DFT results

CoAg4O3 (Cc) | PBE+U | ΔE_f -0.42 eV atom⁻¹
L10 CuAu (P4/mmm), +1.5% biaxial strain in the (001) plane, other dimensions held | PET-OMat-S (machine-learned potential) | E(ε) − E(0) 5.630 meV atom⁻¹ | average in-plane normal stress (+ tensile, − compressive) 3.878 GPa
W2InLiO8 (P2) | r2SCANh | atomic volume 11.5 Å³ per atom [expt.: W2InLiO8 (C2/c): volume 11.47 Å³/atom (293 K, diffraction)]
CrCdCs2Cl6 (P4/mmm) | r2SCAN+rVV10 | magnetic moment per atom 0.40 μB per atom
MoP (I41md) | PET-OMAD-S (machine-learned potential) | atomic volume 14.2 Å³ per atom [expt.: MoP (P-6m2): volume 14.35 Å³/atom (diffraction)]
Re8Cu3Li5O32 (P3) | HSE06 | ΔE_f -1.63 eV atom⁻¹
Ba2NH (R-3m), +0.5% biaxial strain in the (0001) plane | PBEsol | elastic stiffness coefficient c33 53.52 GPa | elastic stiffness coefficient c44 19.73 GPa | E(ε) − E(0) 0.232 meV atom⁻¹ | average in-plane normal stress (+ tensile, − compressive) 0.421 GPa | Poisson's ratio (Hill) 0.253 | longitudinal sound speed in the polycrystalline material 3.532 km/s
NbNa3Se4 (C2) | r2SCAN+rVV10, at 0 K, by one route | spontaneous electric polarisation (P_s) 32.5 μC/cm²